How well do first-principles methods describe C15 ZrFe2?

Longitudinal speed of sound: experiment: 5.67 km/s (on a polycrystal); 5674 m/s, or 5.674 km/s (C15 Laves, polycrystal, 0.9% porosity, ultrasonic pulse-echo) | calculated: SevenNet-0 (machine-learned potential) 5.333 km/s; r²SCAN 5.73 km/s; EAM (force field) 6.481 km/s; GGA-PBEsol 5.808 km/s
Bulk modulus: experiment: 148.2 GPa (C15 Laves, polycrystal, corrected for porosity, ultrasonic pulse-echo) | calculated: PBE+D3 167 GPa; r²SCAN 134 GPa; rev-vdW-DF2 163 GPa; GGA-PBE 152 GPa; PBEsol, Reuss's bound at 300 K, on the crystal relaxed again in that 162 GPa; revPBE+D3 167 GPa; rVV10 156 GPa; revPBE 139 GPa; SevenNet-0 (machine-learned potential) 147.1 GPa; LDA 206 GPa; vdW-DF3-opt2 166 GPa; BLYP 139 GPa; GGA-PBEsol 175 GPa; HSE06 123 GPa
Debye temperature: experiment: 432 K (polycrystal, from elastic constants, from sound velocities) | calculated: r²SCAN 450 K; SevenNet-0 (machine-learned potential) 361.7 K; GGA-PBEsol 420.1 K; EAM (force field) 489.1 K
Transverse speed of sound: experiment: 3142 m/s, or 3.142 km/s (C15 Laves, polycrystal, 0.9% porosity, ultrasonic pulse-echo); 3.14 km/s (on a polycrystal) | calculated: EAM (force field) 3.521 km/s; SevenNet-0 (machine-learned potential) 2.645 km/s; r²SCAN 3.35 km/s; GGA-PBEsol 3.026 km/s
Density: experiment: 7.69 g/cm³; 7.7 g/cm³ | calculated: GGA-PBEsol 8.12 g/cm³; GGA-PBE 7.76 g/cm³; r²SCAN 7.53 g/cm³
Lattice constant a: experiment: 7.087 Å (diffraction); 7.074 Å (C15 Laves, polycrystal, X-ray diffraction); 7.06 Å | calculated: rVV10 7.057 Å; r2SCANh 7.181 Å; r2SCAN+D4 7.085 Å; optB86b-vdW 6.97 Å; r2SCAN+rVV10 7.075 Å; PBE0 7.219 Å; r2SCAN0 7.258 Å; HSE06 7.23 Å; revTPSS 6.954 Å; GGA-PBE 7.026 Å; revPBE+D3 6.938 Å; LDA 6.792 Å; r²SCAN 7.091 Å; BLYP 7.112 Å